Computed values

formula; space group; case; method; remark; result; measured
NbON; I41md; -; r²SCAN+rVV10; -; "mass density 5.20 g/cm^3; decomposition energy ΔE_d (compound minus competing phases) 116 meV atom⁻¹; cohesive energy per atom 6.72 eV/atom"; -
tetragonal ScAu2; I4/mmm; -; PBEsol; -; electrical resistivity at 300 K 10 μΩ·cm; -
orthorhombic Rb4Mn3F12; Cmmm; -; r²SCAN+U; -; volume per atom 16 Å3/atom; -
InP (indium(III) phosphide); -; -1.5% (111) biaxial strain; PBEsol; -; "polycrystalline longitudinal elastic wave velocity v_l 4.885 km s⁻¹; transverse wave speed c_T in a polycrystalline solid 2.567 km s⁻¹; Debye temperature from elastic constants 293.1 K"; "unstrained InP (F-43m): longitudinal speed of sound 5.13 km/s, transverse speed of sound 3.1 km/s; unstrained InP (cubic, F-43m): Debye temperature 420 K (300 K)"
cubic Y2Mn2O7; Fd-3m; FM spin arrangement; PBE+U; -; largest atomic spin magnetic moment 3.094 Bohr magnetons; -
rhombohedral NaBaAu3Sb2; R-3m; -; r²SCAN+rVV10; -; "mass density 8.35 g/cm^3; cohesive energy per atom 3.48 eV/atom; density of states at the Fermi energy 0.03 per eV per atom"; -
tetragonal NaLaPb2O6; I-42m; -; r2SCAN; -; heat of formation -1.8 eV/atom; -
hexagonal Sr3PdGa5; P-62m; -; r2SCAN; -; "fraction of incident solar radiation absorbed by a flat surface 43 %; localised surface plasmon Q factor (−ε_1/ε_2) for 633 nm light 0.67; R(633 nm) 64 %; visible light transmittance of a film 10 nm thick 46 %; polarization contrast in reflectance at 633 nm 34 points; imaginary part of the interband dielectric function averaged over 800–2500 nm 24.2"; -
cubic Ta6PdSb; Pm-3; -; r2SCAN; -; heat of formation -0.1 eV/atom; -
hexagonal MoPb2; P6422; uniaxial [1-100] strain of -2.25%; MACE-MPA-0 (machine-learned potential); -; volume per atom 22 Å3/atom; -
orthorhombic Na2ZnO2; Pbcn; -; HSE06; -; calculated direct gap E_g^dir 3.14 eV; -
triclinic Na5LiSi2O7; P-1; -; r2SCAN; -; magnetic moment 0.0 μB per atom; -
Ca3Ga4MoO12; Ia-3; -; LDA; -; magnetic moment 0.0 μB per atom; -
tetragonal GdBe2Si2; I4/mmm; -; r2SCAN; -; "mass density 5.16 g/cm^3; cohesive energy per atom 4.53 eV/atom; density of states at the Fermi energy 0.29 per eV per atom"; -
monoclinic KBe2H5; C2; -; HSE06; -; volume per atom 11 Å3/atom; -
rhombohedral MgCdSn2O6; R3; -; PBEsol; -; ε(0) 12; -
tetragonal KVNiAs2; I-4m2; -; PBE; -; "mass density 4.64 g/cm^3; decomposition energy ΔE_d (compound minus competing phases) -30 meV atom⁻¹; cohesive energy per atom 3.87 eV/atom; density of states at the Fermi energy 0.59 per eV per atom"; -
hexagonal close-packed rhenium; -; pressure: 8 GPa; PBEsol; -; "D(E) averaged from about 0.2 eV below to about 0.2 eV above E_F 0.827 states/eV per atom; Fermi velocity averaged over the Fermi surface 5.677 10⁵ m/s; VRH shear modulus G 195.9 GPa; polycrystalline Young's modulus (Hill) 511.2 GPa; elastic tensor component C11 708.4 GPa; elastic tensor component C12 335.7 GPa"; "Re (P63/mmc) at ambient pressure: C11 616 GPa (single crystal), C12 273 GPa (single crystal); Re (hcp, P63/mmc) at ambient pressure: shear modulus 179 GPa (298 K), Young's modulus 460 GPa (293 K)"
NaCl; P42/mnm; -; r2SCAN; -; "mass density 1.59 g/cm^3; decomposition energy ΔE_d (compound minus competing phases) 114 meV atom⁻¹; cohesive energy per atom 3.17 eV/atom"; "NaCl (NaCl structure, Fm-3m): cohesive energy 3.31 eV per atom; NaCl (rock salt, Fm-3m): density 2.164 g/cm³ (297 K)"
tetragonal TiMoCu2; P4mm; -; EAM (force field); doubtful: it relaxed to a cell whose proportions differ from the given one's by over 8%; volume per atom 15 Å3/atom; -
orthorhombic KBa2O; Cmme; -; PBE; -; heat of formation -1.3 eV/atom; -
ScMg2Si2; P4/mmm; -; r2SCAN; -; heat of formation -0.2 eV/atom; -
orthorhombic NbMoN2; Pmm2; lattice parameters set to WMoN2 values; PBEsol; -; "mean nearest-neighbour (NN) spacing 2.172 Å; mean distance between the niobium site and the 6 closest atoms 2.180 Å"; -
orthorhombic Sc(CN2)Cl; Pmma; -; r2SCAN; -; magnetic moment 0.0 μB per atom; -